Compound	Symmetry	System	expt.	Functional	Result
HfGe2O6	C2/c	-	-	r2SCAN	Froehlich coupling parameter of the electron polaron 2.07; electron polaron binding energy E_p 148 meV; polaron-renormalized electron effective mass 0.82 mₑ; hole Fröhlich coupling constant 5.44; E_b (hole polaron) 408 meV; mean energy of the longitudinal polar phonons 70 meV
NiIr3Ga3	Cmmm	-	-	r2SCAN	magnetization 0.092 T; P(E_F) -35 %
Ag₃P₁₁	Cm	-	-	HSEsol	calculated E_g^dir 1.858 eV
V6W5Cr	Immm	-	-	r2SCAN	shortest V–W distance 2.62 Å; shortest V–Cr distance 2.63 Å
BaSrZnSe₃	Pnma	-	-	HSE06	calculated E_g (direct) 2.71 eV; calculated E_gap with SO coupling 2.58 eV; calculated lowest direct bandgap including spin-orbit interaction 2.58 eV
Sr(ClO₄)₂·4H₂O	P1̄	-	-	HSE06	calculated bandgap energy 7.78 eV
Mg₆CdIn	P6̄m2	-	-	r2SCAN	mean Bader effective charge Q_B of Mg 1.18 e; mean Bader effective charge Q_B of Cd -3.56 e; mean Bader effective charge Q_B of In -3.52 e
SrBeAsH	P3m1	-	-	r2SCAN shifted to the HSE06 gap	ordinary index n_o at 589 nm (E ⊥ c) 3.07; n_c(589 nm) 2.88
trigonal lithium metaniobate	-	-	optical gap = 3.83 eV (optical absorption)	GW (G0W0 from HSE06)	calculated bandgap energy 5.57 eV
ilmenite-type ZnTiO3	R-3	(10-11) surface, 16.7 Å film	-	HSE06	surface electron affinity (EA) 3.10 eV
C₂₈H₁₆N₄O₂S₂	P1̄	-	-	r2SCAN+rVV10 shifted to the HSE06 gap	calculated offset of the absorption onset above the band gap 0.03 eV; photon energy at which the direct absorption coefficient reaches 10 μm⁻¹ 0.98 eV; ideal solar cell efficiency for a 0.5 μm thick absorber with direct absorption only 23.5 %
Co₂NiCdN	P4/mmm	constrained to the Co₂NiZnN lattice	-	r2SCAN-L	magnetization M 0.48 Bohr magnetons per atom
CsMo₂Br₆Cl	I4₁/amd	-	-	r2SCAN+U	magnetization M 0.00 Bohr magnetons per atom
Cs₂FeBr₄	P1̄	-	-	r2SCAN+U+rVV10 shifted to the HSE06 gap	n(589 nm) at 26° from the b axis 1.76; principal index of refraction at λ = 589 nm with vibration direction 27° from c 1.77; index of refraction at 589 nm approximately perpendicular to the bc-plane 1.77
Cs2Li2P2Se6	C2/m	-	-	r2SCAN+rVV10	energy above the hull (EAH) 23 meV/atom; E_coh 3.26 eV per atom; ρ_calc 3.80 g cm⁻³
titanium(IV) fluoride (TiF₄)	C2/c	-	-	r2SCAN+rVV10	electron effective mass m_n* (density of states) 36 mₑ; N_c at 300 K 5.4e+21 cm^-3; energy distance from the lowest conduction band to the next 0.00 eV; m_h* 4.9 mₑ; density of states effective mass of holes 8.3 mₑ; valence band effective density of states N_v at 300 K 6e+20 cm^-3